Calculated properties

## CHf₄N₃ (space group Pm3̄m)
r2SCAN results
Fermi-level DOS including spin-orbit effects: 0.26 per eV per atom
E_coh (SOC): 7.48 eV/atom

## NiAl(110) deposited on SrHfO₃(001) (orthorhombic perovskite structure)
r2SCAN+rVV10 with HSE06 band edges results
electron injection barrier: 1.90 eV

## AgLi₃O₃ (space group P4₂/mnm)
r2SCAN results
energy offset between the first and second valence bands: 0.07 eV

## Zr2Pt9Ga (space group P4/mmm)
r2SCAN results
modulus of elasticity in shear: 91.5 GPa
Young's modulus of elasticity: 243 GPa
Poisson's ratio: 0.33
density ρ: 17.5 g/cm3
bulk modulus: 238 GPa
universal anisotropy factor AU: 0.38

## WFe3Pd12 (space group P4/mmm)
r2SCAN results
Fermi-level DOS including spin-orbit effects: 0.39 per eV per atom

## Sc2AgC (space group R-3m)
r2SCAN results
ΔEf: -0.4 eV/atom

## A15 AuV₃, under biaxial strain of -0.8% in the (110) plane
r2SCAN+SOC results
volume: 14 Å³/atom
expt.: unstrained AuV3 (Pm-3m): volume 15.57 Å³/atom (diffraction)

## As₄MgSn₂Zn (space group Pc)
PET-OMat-S (machine-learned potential) results
remark: without LO-TO splitting
highest-frequency Γ mode without LO–TO splitting: 283 cm⁻¹

## CsCmPo₂ (space group R3̄m)
r2SCAN+rVV10 results
Po 6p electron count per atom (filled states): 4.7
DOS-weighted average of E − E_VBM over occupied Po 6p states: -1.56 eV

## Bi₃Sn (space group R3̄m)
r2SCAN+rVV10 results
imaginary dielectric function ε2 (interband only) at 3 eV: 6.1
imaginary dielectric function ε2 (interband only) at 5 eV: 2.8

## F₅Fr₂Zn (space group P4/mmm)
r2SCAN shifted to the HSE06 gap results
RI (long-wavelength limit): 1.61
high-frequency relative permittivity: 2.58
refractive index at 589 nm: 1.79
long-wavelength birefringence: 0.186
optical anisotropy Δn (589 nm): 0.410
absorption threshold for vertical transitions at α = 1 μm⁻¹: 2.07 eV

## AlAs0.5Sb0.5/GaSb on GaSb(001)
HSE06 with spin–orbit coupling results
CBO (GaSb relative to AlAs₀.₅Sb₀.₅): -0.116 eV
VBO (AlAs₀.₅Sb₀.₅ relative to GaSb): -0.614 eV
calculated energy gap of AlAs₀.₅Sb₀.₅: 1.320 eV
calculated energy gap of GaSb: 0.589 eV

## Ba₂CsI₅ (space group Immm)
r2SCAN with spin–orbit coupling results
VB spin splitting: 0.00 meV
coefficient α of the SOC-induced valence-band spin splitting: 0.00 eV Å
SOC-induced conduction-band spin splitting: 0.00 meV
conduction band spin splitting parameter αc: 0.00 eV Å

## H₂O₃PRb (space group P2₁/c), fluorine-for-oxygen substitution (F_O), 4e site (0.45, 0.51, 0.85)
DD-RSH-CAM results
remark: further charges may be stable
E(+1/-1) - E_VBM: 7.21 eV
E_CBM - E(+1/-1): 3.99 eV

## AgGaSe₄Zn₂ (space group P4̄2m)
r2SCAN results
net spin moment: 0.0 Bohr magnetons per atom

## CoN₄SrZr₂ (space group Cmcm)
r2SCAN results
Curie-Weiss temperature θCW: -343 K

## Zr5Sb3P (space group P63/mcm), (10-10) surface, ending in Sb over Zr
r2SCAN results
out-of-plane displacement of outer antimony atoms (positive away from the slab centre): 0.12 Å

## A15 Cr (111) surface, a half-occupied layer of Cr termination above Cr
r2SCAN results
surface energy σ: 3.9 J m-2
expt.: Cr (phase not stated): mean surface energy 2.3 J/m² (at melting point)

## FeSc₂ (space group I4/m), spin-restricted
r2SCAN results
ΔEf: 0.1 eV/atom

## As₂RuSrTa (space group I4̄m2)
r2SCAN results
C_abs/V of a small sphere in water (400–700 nm): 13 μm²/μm³
C_abs/V of a small sphere in water (700–1350 nm): 6.8 μm²/μm³

## B₂BaO₇Sb₂ (space group R32), hydrogen in an interstitial position (Hᵢ), at the chemical potential limit most favorable to the defect
r2SCAN with HSE06 band edges results
E_form at the VBM (q = +1): -1.12 eV
E_form at the VBM (q = -1): 4.87 eV

## IrPd3 (space group I4/mmm)
r2SCAN results
density of states at the Fermi energy: 1.47 per eV per atom

## B₃BiF₁₂ (space group P6₃/m)
r2SCAN results
Pugh's ductility index (B/G): 1.99
longitudinal speed of sound: 3.41 km/s
shear wave velocity: 1.87 km/s
Debye-averaged speed of sound: 2.09 km/s
characteristic Debye temperature Θ: 268 K
glass limit of κ_lat: 0.74 W m-1 K-1

## Cr3SBr7 (space group P3m1)
r2SCAN+U+rVV10 results
energy above the convex hull: 24 meV atom⁻¹
density ρ: 4.54 g/cm3